First-principles data

LaAu3TlIn3 [Pmm2], element: La
functional: a learned potential, harmonic, on a structure that the potential relaxed and DFT didn't
ratio of the lowest phonon gap's upper edge to its lower (1 if there is no gap) by a learned potential: 1
zero-point energy by a learned potential: 17.6 meV per atom
vibrational entropy at 298 K by a learned potential: 384.0 J/(mol K)
mean frequency of La's vibrations by a learned potential: 70 cm⁻¹
root-mean-square displacement of La along one axis at 298 K by a learned potential: 0.115 Å

Sr8NiN [P-3m1]
functional: PET-OMat, harmonic (on a structure that the potential relaxed and DFT didn't)
ratio of the lowest phonon gap's upper edge to its lower (1 if there is no gap) by a learned potential: 1
zero-point energy by a learned potential: 19.6 meV per atom
vibrational entropy at 298 K by a learned potential: 457 J/(mol K)
harmonic heat capacity at 298 K by a learned potential: 243 J/(mol K)

KSr3SbO6 [R-3c], element: Sb
functional: a learned potential, harmonic, on a structure that the potential relaxed and DFT didn't
ratio of the lowest phonon gap's upper edge to its lower (1 if there is no gap) by a learned potential: 1.09
zero-point energy by a learned potential: 54.6 meV per atom
vibrational entropy at 298 K by a learned potential: 256 J/(mol K)
mean frequency of Sb's vibrations by a learned potential: 243 cm⁻¹
root-mean-square displacement of Sb along one axis at 298 K by a learned potential: 0.059 Å

GdMgOsH6 [F-43m], element: H
functional: a learned potential, harmonic, on a structure that the potential relaxed and DFT didn't
ratio of the lowest phonon gap's upper edge to its lower (1 if there is no gap) by a learned potential: 1.07
zero-point energy by a learned potential: 138.5 meV per atom
vibrational entropy at 298 K by a learned potential: 137.7 J/(mol K)
mean frequency of H's vibrations by a learned potential: 1050 cm⁻¹
root-mean-square displacement of H along one axis at 298 K by a learned potential: 0.166 Å

LaCo2H6 [P6/mmm], element: H
functional: PET-OMat, harmonic (on a structure that the potential relaxed and DFT didn't)
ratio of the lowest phonon gap's upper edge to its lower (1 if there is no gap) by a learned potential: 2.28
zero-point energy by a learned potential: 146.8 meV per atom
vibrational entropy at 298 K by a learned potential: 115.2 J/(mol K)
harmonic heat capacity at 298 K by a learned potential: 98.1 J/(mol K)
mean frequency of H's vibrations by a learned potential: 1104 cm⁻¹
root-mean-square displacement of H along one axis at 298 K by a learned potential: 0.143 Å

BaCu [P63/mmc], element: Ba
functional: PET-MAD, harmonic (on a structure that the potential relaxed and DFT didn't)
ratio of the lowest phonon gap's upper edge to its lower (1 if there is no gap) by a learned potential: 1
zero-point energy by a learned potential: 16.4 meV per atom
vibrational entropy at 298 K by a learned potential: 97.0 J/(mol K)
harmonic heat capacity at 298 K by a learned potential: 49.0 J/(mol K)
mean frequency of Ba's vibrations by a learned potential: 70 cm⁻¹

TaNiH2 [Cmcm], element: H
functional: a learned potential, harmonic, on a structure that the potential relaxed and DFT didn't
ratio of the lowest phonon gap's upper edge to its lower (1 if there is no gap) by a learned potential: 1.05
zero-point energy by a learned potential: 136.4 meV per atom
vibrational entropy at 298 K by a learned potential: 73.2 J/(mol K)
mean frequency of H's vibrations by a learned potential: 1312 cm⁻¹
root-mean-square displacement of H along one axis at 298 K by a learned potential: 0.125 Å

A15 Mo3Ir
functional: PET-OMAD, harmonic (on a structure that the potential relaxed and DFT didn't)
ratio of the lowest phonon gap's upper edge to its lower (1 if there is no gap) by a learned potential: 1
zero-point energy by a learned potential: 28.1 meV per atom
vibrational entropy at 298 K by a learned potential: 142.4 J/(mol K)
harmonic heat capacity at 298 K by a learned potential: 94.8 J/(mol K)

HfZrGa [P63/mmc]
functional: a learned potential, harmonic, on a structure that the potential relaxed and DFT didn't
ratio of the lowest phonon gap's upper edge to its lower (1 if there is no gap) by a learned potential: 1
zero-point energy by a learned potential: 25.8 meV per atom
vibrational entropy at 298 K by a learned potential: 112.5 J/(mol K)

RbK5O3 [R-3m]
functional: PET-MAD, harmonic (on a structure that the potential relaxed and DFT didn't)
ratio of the lowest phonon gap's upper edge to its lower (1 if there is no gap) by a learned potential: 1
zero-point energy by a learned potential: 29.3 meV per atom
vibrational entropy at 298 K by a learned potential: 318.6 J/(mol K)
harmonic heat capacity at 298 K by a learned potential: 212.4 J/(mol K)

LiYSb2 [P4/nmm]
functional: PET-MAD, harmonic, on a structure that the potential relaxed and DFT didn't
ratio of the lowest phonon gap's upper edge to its lower (1 if there is no gap) by a learned potential: 1.5
zero-point energy by a learned potential: 29.1 meV per atom
vibrational entropy at 298 K by a learned potential: 148.8 J/(mol K)

LiCd2BrCl4 [R3m]
functional: a learned potential, harmonic, on a structure that the potential relaxed and DFT didn't
ratio of the lowest phonon gap's upper edge to its lower (1 if there is no gap) by a learned potential: 1.36
zero-point energy by a learned potential: 29.8 meV per atom
vibrational entropy at 298 K by a learned potential: 304.0 J/(mol K)

Ca2SiO4 [P21/c]
functional: a learned potential, harmonic, on a structure that the potential relaxed and DFT didn't
ratio of the lowest phonon gap's upper edge to its lower (1 if there is no gap) by a learned potential: 1.09
zero-point energy by a learned potential: 76.8 meV per atom
vibrational entropy at 298 K by a learned potential: 127.4 J/(mol K)
lab value: Ca2SiO4 (phase not stated): standard entropy 120.6 J/(mol K) (298 K)

BaSnSbH [R3m], element: Ba
functional: a learned potential, harmonic, on a structure that the potential relaxed and DFT didn't
ratio of the lowest phonon gap's upper edge to its lower (1 if there is no gap) by a learned potential: 1.22
zero-point energy by a learned potential: 46.5 meV per atom
vibrational entropy at 298 K by a learned potential: 142.4 J/(mol K)
mean frequency of Ba's vibrations by a learned potential: 86 cm⁻¹
root-mean-square displacement of Ba along one axis at 298 K by a learned potential: 0.104 Å

YAlO3 [R-3c]
functional: PET-MAD, harmonic (on a structure that the potential relaxed and DFT didn't)
ratio of the lowest phonon gap's upper edge to its lower (1 if there is no gap) by a learned potential: 1
zero-point energy by a learned potential: 73.7 meV per atom
vibrational entropy at 298 K by a learned potential: 87.5 J/(mol K)
harmonic heat capacity at 298 K by a learned potential: 90.5 J/(mol K)
lab value: YAlO3 (Pnma): heat capacity 91.3 J/(mol K) (298 K, quoted from Aggarwal et al.)

Mg3Zr2N3 [I4/mmm]
functional: PET-MAD, harmonic (on a structure that the potential relaxed and DFT didn't)
ratio of the lowest phonon gap's upper edge to its lower (1 if there is no gap) by a learned potential: 1
zero-point energy by a learned potential: 57.6 meV per atom
vibrational entropy at 298 K by a learned potential: 160.8 J/(mol K)
harmonic heat capacity at 298 K by a learned potential: 163.2 J/(mol K)

ThB2P2O10 [Pc]
functional: PET-MAD, harmonic, on a structure that the potential relaxed and DFT didn't
ratio of the lowest phonon gap's upper edge to its lower (1 if there is no gap) by a learned potential: 1.05
zero-point energy by a learned potential: 101.7 meV per atom
vibrational entropy at 298 K by a learned potential: 256 J/(mol K)

Sr3Cu2Fe2O5S2 [I4/mmm]
functional: PET-OMat, harmonic (on a structure that the potential relaxed and DFT didn't)
ratio of the lowest phonon gap's upper edge to its lower (1 if there is no gap) by a learned potential: 1.02
zero-point energy by a learned potential: 42.3 meV per atom
vibrational entropy at 298 K by a learned potential: 423 J/(mol K)
harmonic heat capacity at 298 K by a learned potential: 308 J/(mol K)

NaPtP [P213], element: P
functional: a learned potential, harmonic, on a structure that the potential relaxed and DFT didn't
ratio of the lowest phonon gap's upper edge to its lower (1 if there is no gap) by a learned potential: 1.11
zero-point energy by a learned potential: 34.5 meV per atom
vibrational entropy at 298 K by a learned potential: 104.4 J/(mol K)
mean frequency of P's vibrations by a learned potential: 312 cm⁻¹
root-mean-square displacement of P along one axis at 298 K by a learned potential: 0.115 Å

SiH3Cl [Cmc21]
functional: a learned potential, harmonic, on a structure that the potential relaxed and DFT didn't
ratio of the lowest phonon gap's upper edge to its lower (1 if there is no gap) by a learned potential: 3.2
zero-point energy by a learned potential: 150.7 meV per atom
vibrational entropy at 298 K by a learned potential: 108.0 J/(mol K)

MgNbN2 [R-3m]
functional: PET-OMAD, harmonic (on a structure that the potential relaxed and DFT didn't)
ratio of the lowest phonon gap's upper edge to its lower (1 if there is no gap) by a learned potential: 1.09
zero-point energy by a learned potential: 68.8 meV per atom
vibrational entropy at 298 K by a learned potential: 68.4 J/(mol K)
harmonic heat capacity at 298 K by a learned potential: 75.6 J/(mol K)

LuPt2Ga2 [I4/mmm]
functional: PET-MAD, harmonic, on a structure that the potential relaxed and DFT didn't
ratio of the lowest phonon gap's upper edge to its lower (1 if there is no gap) by a learned potential: 1
zero-point energy by a learned potential: 22.1 meV per atom
vibrational entropy at 298 K by a learned potential: 211.5 J/(mol K)

RhH3 [Immm]
functional: a learned potential, harmonic, on a structure that the potential relaxed and DFT didn't
ratio of the lowest phonon gap's upper edge to its lower (1 if there is no gap) by a learned potential: 2
zero-point energy by a learned potential: 147.6 meV per atom
vibrational entropy at 298 K by a learned potential: 39.2 J/(mol K)

KBi4 [F-43m], element: K
functional: a learned potential, harmonic, on a structure that the potential relaxed and DFT didn't
ratio of the lowest phonon gap's upper edge to its lower (1 if there is no gap) by a learned potential: 1
zero-point energy by a learned potential: 10.8 meV per atom
vibrational entropy at 298 K by a learned potential: 298.0 J/(mol K)
mean frequency of K's vibrations by a learned potential: 88 cm⁻¹
root-mean-square displacement of K along one axis at 298 K by a learned potential: 0.189 Å

Nb2WGe2 [P4/mbm], element: Ge
functional: a learned potential, harmonic, on a structure that the potential relaxed and DFT didn't
ratio of the lowest phonon gap's upper edge to its lower (1 if there is no gap) by a learned potential: 1.08
zero-point energy by a learned potential: 33.2 meV per atom
vibrational entropy at 298 K by a learned potential: 162.5 J/(mol K)
mean frequency of Ge's vibrations by a learned potential: 223 cm⁻¹
root-mean-square displacement of Ge along one axis at 298 K by a learned potential: 0.063 Å

GaO [P21/m]
functional: a learned potential, harmonic, on a structure that the potential relaxed and DFT didn't
ratio of the lowest phonon gap's upper edge to its lower (1 if there is no gap) by a learned potential: 1.02
zero-point energy by a learned potential: 62.2 meV per atom
vibrational entropy at 298 K by a learned potential: 45.2 J/(mol K)

NaRhIrAs2 [I-4m2], element: Na
functional: PET-MAD, harmonic, on a structure that the potential relaxed and DFT didn't
ratio of the lowest phonon gap's upper edge to its lower (1 if there is no gap) by a learned potential: 1.15
zero-point energy by a learned potential: 28.1 meV per atom
vibrational entropy at 298 K by a learned potential: 185.0 J/(mol K)
mean frequency of Na's vibrations by a learned potential: 106 cm⁻¹
mean force constant of Na by a learned potential: 16 N/m

Ca5MgP4 [P21/m]
functional: a learned potential, harmonic, on a structure that the potential relaxed and DFT didn't
ratio of the lowest phonon gap's upper edge to its lower (1 if there is no gap) by a learned potential: 1
zero-point energy by a learned potential: 38.1 meV per atom
vibrational entropy at 298 K by a learned potential: 283 J/(mol K)

Li4Fe2Zr2O9 [Cmmm]
functional: a learned potential, harmonic, on a structure that the potential relaxed and DFT didn't
ratio of the lowest phonon gap's upper edge to its lower (1 if there is no gap) by a learned potential: 1
zero-point energy by a learned potential: 69.4 meV per atom
vibrational entropy at 298 K by a learned potential: 282 J/(mol K)

Ruddlesden–Popper K2NiF4, element: Ni
functional: PET-OMat, harmonic (on a structure that the potential relaxed and DFT didn't)
ratio of the lowest phonon gap's upper edge to its lower (1 if there is no gap) by a learned potential: 1
zero-point energy by a learned potential: 37.6 meV per atom
vibrational entropy at 298 K by a learned potential: 211.4 J/(mol K)
harmonic heat capacity at 298 K by a learned potential: 158.9 J/(mol K)
mean frequency of Ni's vibrations by a learned potential: 224 cm⁻¹
root-mean-square displacement of Ni along one axis at 298 K by a learned potential: 0.084 Å

LiSr2NTe [P4/mmm], element: Sr
functional: PET-MAD, harmonic (on a structure that the potential relaxed and DFT didn't)
ratio of the lowest phonon gap's upper edge to its lower (1 if there is no gap) by a learned potential: 1.13
zero-point energy by a learned potential: 35.3 meV per atom
vibrational entropy at 298 K by a learned potential: 165.5 J/(mol K)
harmonic heat capacity at 298 K by a learned potential: 114.0 J/(mol K)
mean frequency of Sr's vibrations by a learned potential: 116 cm⁻¹
root-mean-square displacement of Sr along one axis at 298 K by a learned potential: 0.097 Å

Pt4SiH2 [P4/mmm], element: H, at: M
functional: a learned potential, harmonic, on a structure that the potential relaxed and DFT didn't
ratio of the lowest phonon gap's upper edge to its lower (1 if there is no gap) by a learned potential: 1.48
zero-point energy by a learned potential: 53.9 meV per atom
vibrational entropy at 298 K by a learned potential: 186.9 J/(mol K)
lowest phonon at M (negative if imaginary) by a learned potential: 29 cm⁻¹
mean frequency of H's vibrations by a learned potential: 580 cm⁻¹
root-mean-square displacement of H along one axis at 298 K by a learned potential: 0.196 Å